## C14H9CuNO5 (No. 4)
r2SCAN+rVV10 results
mean net atomic charge of N from Bader analysis: -1.30 e
mean net atomic charge of H from Bader analysis: 0.09 e
mean net atomic charge of Cu from Bader analysis: 1.27 e
mean net atomic charge of C from Bader analysis: 0.38 e
mean net atomic charge of O from Bader analysis: -1.22 e

## diindium pentatelluride (No. 12)
r2SCAN+SOC results
remark: The undoped crystal's own electrons and holes change the coefficient by 10 μV/K or more up to 10¹⁹ per cm³ at 900 K, and the second set's often at heavier doping and lower temperature too. Those values hang on the gap, and on giving electrons and holes the same relaxation time. r2SCAN usually makes a gap too narrow
conductivity-to-relaxation-time ratio (undoped, most conductive direction, 600 K): 0.0029 ×10¹⁸ per Ω m s
conductivity-to-relaxation-time ratio (undoped, most conductive direction, 900 K): 0.079 ×10¹⁸ per Ω m s
undoped electrical conductivity over relaxation time along the second principal axis at 600 K: 0.0028 ×10¹⁸ per Ω m s
undoped electrical conductivity over relaxation time along the second principal axis at 900 K: 0.073 ×10¹⁸ per Ω m s
relaxation-time-normalized conductivity at 600 K (undoped, third-highest principal value): 0.0014 ×10¹⁸ per Ω m s
relaxation-time-normalized conductivity at 900 K (undoped, third-highest principal value): 0.040 ×10¹⁸ per Ω m s

## Y2Ni2Ga (No. 65)
r2SCAN results
principal EFG component Vzz at the Ga site: -7.45 ×10²¹ V/m²
ηQ(Ga): 0.26
unsigned quadrupole coupling constant (QCC) of Ga: 30.8 MHz
highest nuclear quadrupole resonance frequency of gallium: 15.6 MHz

## Cu2C4N2H3SCl (No. 2)
r2SCAN+rVV10 shifted to the HSE06 gap results
principal refractive index at 589 nm (25° from a): 2.11
refractive index at 589 nm in a direction 26° from the b axis: 2.54
refractive index (589 nm, 26° from c): 2.89

## amorphous B38Al32Si30 oxide
r2SCAN results
remark: a learned potential made the glass
static relative permittivity: 4.409

## NaCr3O8 (No. 12)
r2SCAN+U results
magnetization M: 0.00 μB per atom

## H4NBr phase III, +1.5% axial strain in the [100] direction
LDA results
mean atomic volume: 10.1 Å3/atom
experiment: unstrained H4NBr (P4/nmm): volume 11.70 Å³/atom (diffraction)

## ZrMoGa (No. 74)
r2SCAN results
principal EFG component Vzz at the Zr site: -2.55 ×10²¹ V/m²
ηQ(Zr): 0.55
unsigned quadrupole coupling constant (QCC) of Zr: 10.8 MHz
highest nuclear quadrupole resonance frequency of zirconium: 3.08 MHz
principal EFG component Vzz at the Mo site: 3.62 ×10²¹ V/m²
ηQ(Mo): 0.21

## SnSi7 (No. 25)
r2SCAN results
mean atomic volume: 21.7 Å3/atom

## Ba2Ag3BiSb4 (No. 115)
r2SCAN+rVV10 results
density of states at the Fermi level with spin-orbit coupling: 0.21 per eV per atom

## Zr3Ti3GeSi2 (No. 157), neutral vacant zirconium site (Va_Zr), periodic cell with 27 atoms
optB86b-vdW results
N(E) within ~0.4 eV of EF: 0.870 states/eV per atom

## tetragonal YSi2(001)/cubic CaS(100) stack, fit 2
r2SCAN+rVV10 with HSE06 band edges results
remark: this method failed a lab check: a barrier's change between two metals on one substrate
Schottky barrier to the conduction band: 1.52 eV
Schottky barrier to the valence band: 1.87 eV

## Y3Ag2In3 (P-62m)
r2SCAN results
formation energy: -0.49 eV per atom

## Na2ThUN4 (No. 10)
r2SCAN shifted to the HSE06 gap results
refractive index at 589 nm nearly parallel to a*: 2.30
refractive index along the b axis at 589 nm: 2.84
refractive index (589 nm, 5° from c): 2.89

## C10H8Br2N2Zn (No. 2)
HSE06 results
theoretical Eg: 3.62 eV

## VMo2Se2S4 (No. 156)
r2SCAN+rVV10 results
formation energy: -0.92 eV per atom

## ReO3-type ScF3(100) with a spinel ZnCr2O4(100) overlayer
r2SCAN+rVV10 with HSE06 band edges results
valence-band edge of the film above that of the substrate: 3.39 eV
conduction-band edge of the film above that of the substrate: -1.15 eV

## rock-salt lanthanum monoselenide (No. 225)
LDA results
N(E) within ~0.4 eV of EF: 0.604 states/eV per atom

## (11-20)-oriented Ba2AgCu surface (No. 160), d_slab = 6.9 Å
PBEsol results
N(E) within ~0.2 eV of EF: 0.792 states/eV per atom

## MgSnSeO6 (No. 149)
PBEsol results
static εr: 11.9

## RbNiO2 (No. 63)
PBEsol results
mean atomic volume: 19.1 Å3/atom

## TaPt3Zn2 (No. 123)
r2SCAN results
Pt–Zn nearest-neighbor distance: 2.65 Å
Ta–Pt nearest-neighbor distance: 2.81 Å

## Hf2Si/Si(100) metal-semiconductor junction
r2SCAN with HSE06 band edges results
remark: this method failed its lab check
Schottky barrier to the conduction band: 0.32 eV
Schottky barrier to the valence band: 0.80 eV

## CaSO4 (P6222)
r2SCAN results
hull distance: 13 meV/atom
cohesive energy per atom: 5.11 eV per atom
calculated density: 2.55 g/cm^3
experiment: density 2.61 g/cm³ (γ); CaSO4 (Cmcm): cohesive energy 2887.8 kJ/mol (298 K, enthalpy of atomisation at 298.15 K)